Simulation summary

crystal, space group, measured, functional, result
AgZn2InTe4, I-42m, -, r2SCAN+rVV10, "hole mass in the heaviest direction 0.54 mₑ; holes' distance to the next band at their edge 0.00 eV; electrons' least distance to the next band, among the states near their edge 1.19 eV; holes' least distance to the next band, among the states near their edge 0.00 eV; distance from the electrons' edge to the other spin's 0.00 eV; distance from the holes' edge to the other spin's 0.00 eV"
Ga2AsS2, P-3m1, -, r2SCAN+rVV10, "hole mass in the heaviest direction 3.10 mₑ; holes' distance to the next band at their edge 0.35 eV; electrons' least distance to the next band, among the states near their edge 0.10 eV; holes' least distance to the next band, among the states near their edge 0.25 eV; mean hole mass within the layers 3.10 mₑ"
Be2ZnI4Br2, Ibam, -, r2SCAN+rVV10, "hole mass in the heaviest direction 34.48 mₑ; holes' distance to the next band at their edge 0.14 eV; electrons' least distance to the next band, among the states near their edge 0.41 eV; holes' least distance to the next band, among the states near their edge 0.00 eV; distance from the electrons' edge to the other spin's 0.00 eV; distance from the holes' edge to the other spin's 0.00 eV"
Li2OHF, I4mm, -, r2SCAN+rVV10, "hole mass in the heaviest direction 11.94 mₑ; holes' distance to the next band at their edge 0.00 eV; electrons' least distance to the next band, among the states near their edge 4.50 eV; holes' least distance to the next band, among the states near their edge 0.00 eV; mean hole mass within the layers 10.31 mₑ"
Li3GeSb3Te7, R3, -, r2SCAN+rVV10, "hole mass in the heaviest direction 0.48 mₑ; holes' distance to the next band at their edge 0.74 eV; electrons' least distance to the next band, among the states near their edge 0.11 eV; holes' least distance to the next band, among the states near their edge 0.23 eV; complexity factor of the electrons 24.3"
SnMg5Sb2, R-3m, -, r2SCAN+rVV10, "hole mass in the heaviest direction 0.65 mₑ; holes' distance to the next band at their edge 0.02 eV; electrons' least distance to the next band, among the states near their edge 0.78 eV; holes' least distance to the next band, among the states near their edge 0.00 eV; complexity factor of the electrons 3.6"
γ-InSe, R3m, "hole mass 0.73 m_e (3-layer polytype, in the basal plane, photoluminescence of acceptor levels)", r2SCAN+rVV10, "hole mass in the heaviest direction 1.65 mₑ; holes' distance to the next band at their edge 1.22 eV; electrons' least distance to the next band, among the states near their edge 1.64 eV; holes' least distance to the next band, among the states near their edge 1.12 eV; distance from the electrons' edge to the other spin's 0.00 eV; distance from the holes' edge to the other spin's 0.00 eV"
BS, Pnnm, "BS (R-3m): hole mass 0.93 m_e (in the basal plane, 295 K, micro-ARPES)", r2SCAN+rVV10, "hole mass in the heaviest direction 1.16 mₑ; holes' distance to the next band at their edge 0.43 eV; electrons' least distance to the next band, among the states near their edge 0.00 eV; holes' least distance to the next band, among the states near their edge 0.00 eV"